DFT results

When a neutral Sb-on-Al antisite (site 2 of 4) in InGaAl4Sb6 (indium gallium aluminum antimonide) (P1) (cell size N_atoms = 24) is calculated with r²SCAN, the mean outward shift of the defect site's first shell of neighbours is 0.237 Å and the largest shift of a host atom is 0.280 Å.
When potassium blue bronze (Mo10K3O30) is calculated with BLYP, the energy of formation is -2.2 eV per atom.
When CdBiP (cadmium bismuth phosphide) (C2) is calculated with PET-MAD-S 1.6 (machine-learned potential), the shear modulus (Hill average) is 16.82 GPa, the Young's modulus (Hill average) is 43.06 GPa, the Poisson's ratio (Hill average) is 0.280, the longitudinal speed of sound in a polycrystal is 2.825 km/s, the transverse speed of sound in a polycrystal is 1.561 km/s and the elastic Debye temperature is 170.0 K.
When Ga2BeSiN4 (Pna21) is calculated with r²SCAN, the calculated band gap is 4.1 eV.
We ran LDA on PtAg2 intermetallic (P-3m1) (remark: doubtful: it includes the strain energy of another functional's geometry) and found that its energy of formation is 0.0 eV per atom.
Measurements on PbAlO4B (Pnma) find a = 6.921, b = 5.713, c = 8.021 Å (diffraction, on the paper's own axes). When alpha-PbAlO4B is calculated with revTPSS, the lattice constant a is 6.932 Å, the lattice constant b is 5.762 Å and the lattice constant c is 8.126 Å.
We ran PBEsol on In4AlAs2Sb3 (Imm2) and found that its shear modulus (Hill average) is 23.79 GPa, its Young's modulus (Hill average) is 61.51 GPa, its Poisson's ratio (Hill average) is 0.293, its Vickers hardness (empirical estimate) is 3.592 GPa, its longitudinal speed of sound in a polycrystal is 3.874 km/s and its transverse speed of sound in a polycrystal is 2.098 km/s.
We ran r2SCAN+rVV10 on Bi2Te (bismuth telluride) (P-3m1) and found that its interband ε2 (0.5 eV) is 43, its interband ε2 (0.75 eV) is 39, its interband ε2 (1 eV) is 38, its interband ε2 (1.25 eV) is 39, its interband ε2 (1.5 eV) is 41 and its interband ε2 (2 eV) is 51.
When KGdBeSe3 (Cmcm) is calculated with r2SCAN+rVV10, the hole mass (along a) is 0.28 m_e, the hole mass (along b) is 3.2 m_e and the hole mass (along c) is 18 m_e.
When LaAu3Zn9 intermetallic (C2/m) is calculated with r²SCAN, the states at the Fermi level per eV per atom of its element (La 5d) is 1.44, the states at the Fermi level per eV per atom of its element (La 4f) is 0.098, the states at the Fermi level per eV per atom of its element (Au 5d) is 0.11 and the states at the Fermi level per eV per atom of its element (Zn 3d) is 0.008.
When holes in Ba2ZnBiAs (P21/m) is calculated with HSE06 + SOC, the Seebeck coefficient at 900 K (doping 1e+18 per cm³) is 200 μV/K, the Seebeck coefficient at 900 K (doping 1e+19 per cm³) is 278 μV/K and the Seebeck coefficient at 900 K (doping 1e+20 per cm³) is 135 μV/K.
We ran PBEsol on V11Ru intermetallic (Immm) and found that its volume is 13 Å³ per atom.
We ran r²SCAN on the (101) surface plane of matlockite-type BaClF (P4/nmm) (Cl termination above F, from the bulk band edges) and found that its surface electron affinity is 1.6 eV.
We ran r²SCAN on Cu5Zn2Ga2 intermetallic (C2/m) and found that its energy of formation is -0.1 eV per atom.
We ran r2SCAN+rVV10 on the (100) surface plane of LaBa4SbSe4 (I4/m) and found that its surface energy is 0.6 J/m².
When SrCu4TiO17P4 (P4212) is calculated with r2SCAN and HSE06 (remark: signs depend on the cell's orientation), the piezoelectric strain coefficient (d14) is 8.6 pC/N.